{"formula": "NbW3S4Se4", "sg": "Pm", "case": "-1.5% uniaxial strain along [010]", "xc": "r²SCAN+D3(BJ)", "calculated bandgap energy [eV]": 0.0}
{"formula": "epsilon-Ti2N", "sg": "P42/mnm", "xc": "GGA-PBEsol", "e-ph-limited resistivity at room temperature, minimised over current direction [μΩ·cm]": 11.98, "resistivity anisotropy ρ_max/ρ_min": 2.63, "phonon-limited electrical resistivity at 77 K from the Ziman formula [μΩ·cm]": 1.32, "phonon-limited (1/ρ)(dρ/dT) at room temperature [% per K]": 0.45, "electron momentum relaxation time at room temperature (Drude model) [fs]": 15.6, "plasma frequency (PBEsol) [eV]": 3.92}
{"formula": "Mg2ZnN2", "sg": "P3m1", "xc": "r²SCAN", "density [g cm⁻³]": 4.16, "cohesive energy (E_coh) [eV/atom]": 3.48}
{"formula": "B2NP", "sg": "P-4m2", "case": "+1.5% uniaxial strain along [001]", "xc": "rSCAN", "calculated Eg^dir [eV]": 0.745}
{"formula": "YAl6SiP8", "sg": "P3m1", "xc": "r²SCAN", "net magnetization [μB/atom]": 0.0}
{"formula": "SnSiGe2O8", "sg": "P-1", "xc": "HSE06@PBE", "calculated bandgap energy [eV]": 3.3}
{"formula": "Lu2HfB6", "sg": "R-3m", "xc": "PET-OMAD-S (machine-learned potential)", "isotropic shear modulus μ (Hill approximation) [GPa]": 178.1, "Hill Young's modulus EH [GPa]": 416.8, "highest phonon frequency at q = 0 for the cell used in the calculation [cm⁻¹]": 757.1, "energy of mixing ΔE_mix (reference states: LuB2 and HfB2, both in space group P6/mmm) [meV per atom]": 6.589, "VRH Poisson's ratio": 0.170, "longitudinal wave velocity of the polycrystalline aggregate [km s⁻¹]": 6.497}
{"formula": "Mn3SeS2", "sg": "Imm2", "xc": "r²SCAN", "largest atomic magnetic moment [μ_B]": 4.14, "saturation magnetization [T]": 0.00, "energy change from FM to the most stable non-FM ordering [meV per magnetic atom]": -172}
{"formula": "rutile SnO2", "sg": "P42/mnm", "xc": "r²SCAN", "electron band mass [m_e]": 0.23, "observed": "electron mass 0.3 m_e (density-of-states)"}
{"formula": "GeSi2", "sg": "P3m1", "case": "neutral Si-on-Ge antisite (site 2 of 4), 36-atom cell", "xc": "GGA-PBEsol", "avg. 1NN radial relaxation around the defect (+ outward, − inward) [Å]": -0.039, "maximum host-atom displacement [Å]": 0.041}
{"formula": "Tl3MoO4(HTeO3)·2H2O", "sg": "P1", "xc": "r²SCAN+rVV10", "formation energy [eV/atom]": -1.2}
{"formula": "TiIr3O8", "sg": "Cmmm", "xc": "SevenNet-0 (machine-learned potential)", "lowest Γ-point phonon frequency excluding acoustic modes (imaginary reported as negative) [cm⁻¹]": 109.0}
{"formula": "SmPtSi", "sg": "I41md", "xc": "r²SCAN", "formation energy [eV/atom]": -1.3}
{"formula": "CdSeO3", "sg": "R-3c", "xc": "r²SCAN", "atomic volume [A^3/atom]": 15, "observed": "CdSeO3 (Pnma): volume 13.43 Å³/atom (298 K, diffraction)"}
{"formula": "Mg2V3N5", "sg": "P-1", "case": "no spin", "xc": "r²SCAN", "formation energy [eV/atom]": -1.1}
{"formula": "cubic BaCl2", "sg": "Fm-3m", "xc": "DFT-LDA", "elastic stiffness constant C44 [GPa]": 12.22, "VRH Poisson's ratio": 0.337, "longitudinal wave velocity of the polycrystalline aggregate [km s⁻¹]": 3.891, "transverse sound velocity vt of the polycrystalline aggregate [km s⁻¹]": 1.930, "ΘD (elastic) [K]": 207.3}
{"formula": "NaCuCO3", "sg": "Ibca", "xc": "r²SCAN+rVV10", "calculated EP at the smallest direct gap [eV]": 0.54}
{"formula": "CaGaGeH", "sg": "P3m1", "xc": "DFT-LDA", "remark": "doubtful: the gap is so narrow that the bands may be inverted", "hole effective mass (harmonic mean over directions) [m_e]": 0.230}
{"formula": "LiSr2AlO4", "sg": "Cmc21", "xc": "r²SCAN", "formation energy [eV/atom]": -2.9}
{"formula": "BaTe3", "sg": "P-421m", "xc": "GGA-PBEsol", "calculated Eg^dir [eV]": 0.713}
{"formula": "hcp Li", "sg": "P63/mmc", "case": "+1.5% uniaxial strain along [0001]", "xc": "revPBE+D3(BJ)", "in-plane ρλ product [10⁻¹⁶ Ω m²]": 8.501, "ρλ figure of merit for c-axis transport [10⁻¹⁶ Ω m²]": 9.582}
{"formula": "Ce3Ta2N6", "sg": "I4/mmm", "case": "(101) surface", "xc": "r²SCAN", "surface energy γ [J/m²]": 1.3}
{"formula": "half-Heusler ScNiSb", "xc": "GGA-PBEsol", "atomic volume [A^3/atom]": 18}
{"formula": "AgIrTe2", "sg": "Fd-3m", "xc": "r²SCAN", "net magnetization [μB/atom]": 0.0}